crystal  symmetry  case  experiment  theory  volume per atom [Å³ per atom]
RhSn4  Im-3m  -  -  DFT-r2SCAN  25.2
Hf3As2Te2  R-3m  -  -  r2SCAN+rVV10  24.0
MgS (magnesium monosulfide)  #63  -  MgS (Fm-3m): volume = 17.61 Å³/atom (diffraction)  DFT-r2SCAN  18.6
SrCa2P2  P-3m1  -  -  LAK  28.9
Ag₄Li₂O₃  #12  -  -  DFT-PBEsol  13.1
BrNbS  #119  -  -  DFT-r2SCAN  22.9
Li2GaMoO4  Cc  -  -  r2SCAN+U  9.6
ordered Ge₀.₂₅Si₀.₇₅  #156  -  -  AM05  20.7
monoclinic AlGaO₃  -  -  -  DFT-r2SCAN  10.0
GaN₃ScY  #156  -  -  LAK  12.1
LaS  P63/mmc  -  LaS (Fm-3m): volume = 24.24 Å³/atom (diffraction)  MACE-MPA-0 (machine-learned potential)  26.0
perovskite-type rubidium niobate  #38  -  volume = 13.63 Å³/atom (300 K, diffraction)  r2SCAN+rVV10  13.5
ClISn  #62  -  -  rev-vdW-DF2  31.3
I₆PbPt  #15  -  -  r2SCAN+rVV10  39.0
ordered Mg₀.₅Cd₀.₅S  #115  (001) in-plane biaxial strain of +3%  -  DFT-PBEsol  23.8
rock-salt SrS  Fm-3m  +2.4% biaxial strain in the (001) plane  unstrained SrS (Fm-3m): volume = 27.26 Å³/atom (diffraction)  DFT (LDA)  26.9
Nb₃NiS₆  #182  -  volume = 17.12 Å³/atom (diffraction)  DFT-r2SCAN  17.5
Cr₂O₈TaW  #44  -  -  DFT-r2SCAN  10.7
LiVO(PO₄) (LVOP)  #67  -  -  r2SCAN+U  10.9
Ca₃Tl  #225  -  -  DFT-r2SCAN  32.6
As₂BaGeMg₄  #194  -  -  r2SCAN+rVV10  24.7
BrCs₃Sb₂Sn₂  #108  -  -  r2SCAN+rVV10  44.4
C₆Cs₂IrLiN₆  #225  -  volume = 19.25 Å³/atom (diffraction)  DFT-PBEsol  19.1
Ca3InSnI5  P3m1  -  -  optB86b-vdW  39.1